tetragonal Ir₂TiHfSr [I-4m2] was studied in DFT (r2SCAN), where its strontium electric field gradient (Vzz) equals 3.41 ×10²¹ V/m², its electric field gradient asymmetry η at the strontium nucleus equals 0.00, its absolute value of the nuclear quadrupole coupling constant of strontium equals 25.2 MHz, its highest pure quadrupole resonance frequency of strontium equals 4.19 MHz and its electric field gradient asymmetry η at the hafnium nucleus equals 0.00. Within DFT (r2SCAN), orthorhombic Y₃Si₂ [Immm] is found to have a μ_0M_s of 0.075 T and an electron spin polarisation at εF of 29 %. Within HSE06 + spin-orbit coupling, p-type conduction in rhombohedral Al₄CdP₄Se [R3m] is found to have a peak relaxation-time-normalized power factor at 600 K of 15 ×10¹⁰ W/(m K² s) and a peak relaxation-time-normalized power factor at 900 K of 30 ×10¹⁰ W/(m K² s). Within r2SCAN+rVV10, monoclinic AlRb₆P₃ [P2₁/m] is found to have an aluminum electric field gradient (Vzz) of 5.27 ×10²¹ V/m², an electric field gradient asymmetry η at the aluminum nucleus of 0.16, an absolute value of the nuclear quadrupole coupling constant of aluminum of 18.7 MHz and a highest pure quadrupole resonance frequency of aluminum of 5.57 MHz. Within r2SCAN+rVV10, amorphous As22Ga20Se36S22 (remark: a learned potential made the glass; its conductivities tend to be high) is found to have a Cahill-Pohl minimum thermal conductivity at room temperature of 0.36 W/mK, a Cahill–Pohl κ_min in the high-temperature limit of 0.37 W/mK, a longitudinal speed of sound of 2.82 km s⁻¹ and a transverse acoustic velocity of 1.55 km s⁻¹. tetragonal Ni₂YbP₂ [I4/mmm] was studied in DFT (r2SCAN), where its elastic constant C11 equals 264 GPa, its elastic constant C12 equals 55.5 GPa, its elastic constant C13 equals 101 GPa, its elastic constant C33 equals 248 GPa, its elastic constant C44 equals 99.2 GPa and its elastic constant C66 equals 58.6 GPa. Within DFT (r2SCAN), HfNb8 [C2/m] is found to have an elastic constant C44 of 9.3 GPa, an elastic constant C55 of 27.8 GPa, an elastic constant C66 of 18.9 GPa, an elastic constant C15 of 22.2 GPa, an elastic constant C25 of 0.0 GPa and an elastic constant C35 of -19.7 GPa. Within DFT (r2SCAN), orthorhombic LiCd₉ [Pmmm] (remark: without LO-TO splitting) is found to have a top zone-centre optical mode of 291 cm-1. Within DFT (r2SCAN), hexagonal Ru₂ZrBa₃O₉ [P6₃/mmc] is found to have an interband imaginary permittivity ε″ at 3 eV of 2.1 and an interband imaginary permittivity ε″ at 5 eV of 3.0. triclinic FeH₁₀C₈O₁₂ [P-1] was studied in r2SCAN+U+rVV10, where its TCW equals -0.60 K. Within DFT (r2SCAN), cubic SrSi₂₃ [Pm-3n] is found to have a volume of 22.2 Å^3/atom. tetragonal Rb₃FrS₂ [P-4m2] was studied in r2SCAN+rVV10, where its minimum rubidium–sulfur bond distance d_min equals 3.35 Å and its minimum francium–sulfur bond distance d_min equals 3.46 Å. Within HSE06 + spin-orbit coupling, negative charge carriers (e⁻) in monoclinic TiZrPb₂O₆ [Cm] is found to have a Seebeck coefficient at 600 K and a carrier concentration of 1e+18 cm⁻³ of -590 μV K⁻¹, a Seebeck coefficient at 600 K and a carrier concentration of 1e+19 cm⁻³ of -393 μV K⁻¹, a Seebeck coefficient at 600 K and a carrier concentration of 1e+20 cm⁻³ of -207 μV K⁻¹ and a Seebeck coefficient at 600 K and a carrier concentration of 1e+21 cm⁻³ of -75 μV K⁻¹. Within DFT (r2SCAN), hexagonal Ga₃Fe₂Ti₃ [P-62m] is found to have a density of states at the Fermi level of 0.60 per eV per atom. monoclinic VNiRbS₃ [P2₁/m] was studied in DFT (r2SCAN), where its volume equals 20.9 Å^3/atom. Within BEEF-vdW, the (10-10) surface of Ca2RhZn3 [P63/mmc] (13.8 Å film) is found to have a work function Φ of 2.84 eV. rhombohedral BiNa₂CsBr₆ [R3] (+2.4% (0001) biaxial strain, out-of-plane dimension fixed) was studied in DFT-PBEsol, where its static dielectric constant κ equals 9.0. Within DFT (r2SCAN), hexagonal Ga₃IrRh₂Zr₃ [P-62m] is found to have a ħω_p (intraband, unscreened) of 3.35 eV, a smallest principal Drude plasma energy ħω_p of 2.58 eV, an energy of the lowest-lying plasmon of 16.99 eV, a solar-weighted absorptance of an optically thick sample of 47 %, a T_vis of a 10 nm film of 17 % and an energy width ΔE of the hyperbolic window of 0.00 eV. Within r2SCAN+U, Co2Fe3Sn(PO4)6 [P1] is found to have a fractional change in magnetic moment per fractional change in volume of -0.16 and a bulk modulus B of 115 GPa. yttrium iron garnet (Fe₅Y₃O₁₂) was studied in BLYP, where its heat of formation equals -2.32 eV atom⁻¹. Experimentally, it has a formation enthalpy of -4980 kJ/mol (cubic garnet, powder, 298 K, oxide melt drop solution calorimetry). Within MACE-MPA-0+D3(BJ) (machine-learned potential), Hᵢ⁰ in tetragonal CaLiN [P4₂/mmc] (vs. pure elements, 24 atoms/cell) is found to have an E_f of -0.43 eV. Va(S)⁰ in monoclinic Bi₂AsS₂ [C2/m] (Wyckoff 4i, x = 0.33, y = 0, z = 0.42, sulfur-rich growth) was studied in r2SCAN+rVV10, where its formation energy without structural relaxation equals 2.02 eV and its net moment change equals 0.0 μB. Within DFT (r2SCAN), orthorhombic AlYGeO₅ [Pbam] is found to have a heat of formation of -3.02 eV atom⁻¹. tetragonal YOBr [P4/nmm] was studied in an estimate of Ce³⁺'s light (r2SCAN+U ΔSCF and a learned potential's force constants), where its estimated Stokes shift of the Ce³⁺ emission equals 0.15 eV and its estimated PL linewidth of each Ce(III) doublet component at room temperature equals 159 meV.